Formula, Space group, Case, experiment, Functional, Remark, Result
monoclinic HfO2, P21/c, Sr on Hf's site next to Ti on Hf's site, -, hybrid DFT (HSE06), the host may rearrange around Sr_Hf–Ti_Hf(0), (2−/0) transition level above the valence band 1.39 eV; (2−/0) transition level below the conduction band 4.30 eV
Sc(SO₄)(OH), No. 15, -, -, DFT (r2SCAN), -, average electron effective mass 2.60 m₀
Hf₃NbN₄, No. 69, -, -, optPBE-vdW, doubtful: it includes the strain energy of another functional's geometry, relative energy E_rel (reference: Pmmm ordering) -7.536 meV per atom
RuIn₄, No. 229, -, -, DFT (r2SCAN), -, real part ε_1 of the complex permittivity for 633 nm light 24; imaginary part of the dielectric function at 633 nm 18
LaPtCu, No. 187, -, -, DFT (r2SCAN), -, plasma frequency ω_p 3.82 eV; root mean square (RMS) electron velocity on the Fermi surface 4.75 ×10⁵ m/s; ρλ 17.3 ×10⁻¹⁶ Ω m²; minimum plasma frequency 3.35 eV; largest principal plasma frequency 4.04 eV; ρλ product along the best axis 15.6 ×10⁻¹⁶ Ω m²
YNbO4, P2/c, "(010) surface, 16.2 Å film", "bulk YNbO4 (monoclinic fergusonite, C2/c): band gap = 4.55 eV (powder, UV-vis diffuse reflectance)", hybrid DFT (HSE06), -, calculated minimum direct band gap 4.764 eV
Cs2FeSe2, Ibam, -, -, hybrid DFT (HSE06), -, net magnetization 0.80 μ_B/atom
PdAuGa₄, No. 141, -, -, DFT (r2SCAN), -, real part ε_1 of the complex permittivity for 633 nm light -10; imaginary part of the dielectric function at 633 nm 13
glassy Sb₂₀Te₆₂Se₁₈ (at.%), -, -, -, r2SCAN with HSE06's shift, a learned potential made the glass, index of refraction at 1550 nm 4.613
FeF4, P212121, -, -, r2SCAN+SOC, -, total spin magnetisation (μ₀M_spin) 0.76 T
SrCaZr2O6, Imm2, on the lattice of SrCaTi2O6, -, MACE-MPA-0 (machine-learned potential), -, lowest ω_opt(Γ) (< 0 if imaginary) -111.2 1/cm
Ga4SnSb2Se, I-4, -, -, r2SCAN+rVV10, -, mean atomic volume 27.6 Å³/atom
CaMg₅Pt₆, No. 65, "substitutional Cd impurity at the Mg site (site 2 of 3), 1 of 15 replaced", -, hybrid DFT (HSE06), doubtful: it includes the strain energy of another functional's geometry, ΔE_sub 0.75 eV
Fe5B3, I4/mcm, -, -, DFT (r2SCAN), -, CIELAB lightness L* 78; CIELAB red-green coordinate a* 0.00
SrAu2Sn3, C2/m, -, -, DFT (r2SCAN), -, "spectral width of the hyperbolic regime 0.00 eV; mean ε2 over 800–2500 nm (interband only, no Drude term) 37"
Rb₂Co₂PtS₄, No. 69, -, -, DFT (r2SCAN), -, VB1–VB2 splitting in the spin channel of the VBM 0.02 eV
wurtz-stannite AgCd₂GaS₄, -, "S-site vacancy, crystallographic site 4b, atomic coordinates (0.23, 0.67, 0.61)", -, r2SCAN with HSE06 band edges, further charges may be stable, ZPL for capture of a valence-band hole (initial charge state +1) 1.42 eV; lattice relaxation energy for hole capture by the +1 charge state 1.06 eV; avg. phonon energy (h⁺ capture at q = +1) 18 meV; lower limit of the Huang-Rhys parameter for hole capture at q = +1 59.4; classical NMP hole-capture barrier (initial charge state +1) 0.03 eV
(010) Sr₄PtZr₃O₁₂ surface, No. 2, "outermost layer O, subsurface O and SrO and, on the other side, outermost layer O, subsurface O and Sr₂PtZrO₂", -, DFT (r2SCAN), -, averaged surface energy E_surf 1.46 J m⁻²; occupied surface-state level above the bulk VBM 0.36 eV; depth of empty surface states below the conduction band minimum 0.91 eV; average isotropic surface stress (positive = tensile) 0.8 N/m
Hf₂WMn₃, No. 166, -, -, DFT (r2SCAN), -, absorptive part of the interband relative permittivity at 3 eV 20; absorptive part of the interband relative permittivity at 5 eV 9.2
strontium hexafluorotitanate, No. 166, -, -, DFT (LDA), -, K_0 95 GPa
SrAgP, No. 194, P-site vacancy, -, r2SCAN with HSE06 band edges, -, unpaired electron number in the q = +1 state 0.00; unpaired electron number in the q = 0 state 1
"Li(110)/Ir₃Si₄(100), coincidence cell 2", -, -, -, r2SCAN+rVV10, -, interfacial work of separation 2.54 J m⁻²; shortest interfacial contact distance 2.37 Å; contact potential -1.32 eV
VNi₃(101)/Cu₂HgSiSe₄(110), -, -, -, r2SCAN+rVV10, this method failed a lab check: work of separation, interfacial work of separation 2.65 J m⁻²
gallium oxybromide, No. 29, -, -, hybrid DFT (HSE06), -, calculated minimum vertical gap between the valence and conduction bands 3.30 eV; calculated band gap in the presence of spin-orbit coupling 3.21 eV